Calculated properties

## Sb2Ga2S5Se [C2]
SCAN results
cell volume per atom: 25.5 A^3/atom

## sodium cadmium indium bromide NaCdInBr₆ [P312, no. 149]
r2SCAN+rVV10 results
cell volume per atom: 29.6 A^3/atom

## Ca₃GeO₅ [P-43m, no. 215]
DFT (r2SCAN) results
cell volume per atom: 14.4 A^3/atom

## Ga₃AlPN₂As [Pm, no. 6]
rMS-RPBEl results
cell volume per atom: 16.0 A^3/atom

## tantalum ruthenium phosphide TaRu₂P [Cmcm, no. 63]
DFT (r2SCAN) results
cell volume per atom: 14.1 A^3/atom

## Fe₃Pt₂PdNi₆ intermetallic [Pmm2, no. 25]
hybrid DFT (HSE06) results
cell volume per atom: 12.7 A^3/atom

## BaAg2SnSe3Te [P1], -1% biaxial strain in the (001) plane
hybrid DFT (HSE06) results
cell volume per atom: 30.0 A^3/atom

## VCoRuPt intermetallic [Pmmm, no. 47]
DFT (r2SCAN) results
cell volume per atom: 13.3 A^3/atom

## lutetium bismuth oxide LuBiO₄ [C2/c, no. 15]
DFT-PBEsol results
cell volume per atom: 12.6 A^3/atom

## TeO₂ [Fdd2, no. 43]
TM results
cell volume per atom: 15.1 A^3/atom
experiment: TeO2 (P41212): volume 14.70 Å³/atom (diffraction)

## lithium vanadium nitride LiVN₂ [Pna2₁, no. 33]
DFT (r2SCAN) results
cell volume per atom: 11.2 A^3/atom

## HgPoCl [C2/m]
r2SCAN+rVV10 results
cell volume per atom: 32.8 A^3/atom

## Cs2KRbSe2 [P-4m2]
PBEsol+D3(BJ) results
cell volume per atom: 41.4 A^3/atom

## magnesium hafnium oxide MgHfO₃ [Cmcm, no. 63]
DFT (r2SCAN) results
cell volume per atom: 11.8 A^3/atom

## KB₄N₄ [P-6m2, no. 187]
r2SCAN+rVV10 results
cell volume per atom: 17.9 A^3/atom

## LaRuPb intermetallic [P4/nmm, no. 129]
hybrid DFT (HSE06) results
cell volume per atom: 26.0 A^3/atom

## CsCl-type PdAl
r2SCAN+rVV10 results
cell volume per atom: 14.1 A^3/atom

## HfZrSnN [P-6m2]
DFT (r2SCAN) results
cell volume per atom: 17.0 A^3/atom

## cobalt palladium iridium germanide CoPd₂IrGe₈ [C2, no. 5], at 9 GPa
DFT-PBEsol results
cell volume per atom: 15.2 A^3/atom

## ruthenium nitride Ru₂N [Pnnm, no. 58]
r2SCAN+SOC results
cell volume per atom: 11.5 A^3/atom

## Ti₄ZnSiC₂ [P-6m2, no. 187]
r2SCAN+SOC results
cell volume per atom: 13.3 A^3/atom

## wurtzite BP
DFT (LDA) results
cell volume per atom: 11.3 A^3/atom
experiment: BP (F-43m): volume 11.77 Å³/atom (diffraction)

## PdPtAg₁₀ intermetallic [C2/m, no. 12]
EAM (force field) results
cell volume per atom: 16.4 A^3/atom

## PbSiO₃ [Pm-3m, no. 221], under biaxial strain of -4.5% in the (001) plane
PET-OMat-S (machine-learned potential) results
cell volume per atom: 10.2 A^3/atom
experiment: unstrained PbSiO3 (P2/c): volume 14.93 Å³/atom (diffraction)